| Compound | Symmetry | measured | Theory | Mean coefficient of linear thermal expansion at T = 300 K [×10⁻⁶ K⁻¹] | Macroscopic Grüneisen parameter at 300 K | Constant-pressure heat capacity (Cp) at 300 K [J/(mol K)] | Entropy at 298.15 K [J/(mol K)] |
|---|---|---|---|---|---|---|---|
| rock-salt NaBr | Fm-3m, #225 | linear thermal expansion coefficient 42.52 10⁻⁶/K (cubic, X-ray lattice constants), Grüneisen parameter 1.65 (NaCl structure, from thermal data), heat capacity 52.3 J/(mol K) (B1, 298 K), standard entropy 86.8 J/(mol K) (298.15 K, evaluated compilation) | PBEsol | 38.39 | 1.628 | 51.28 | 85.90 |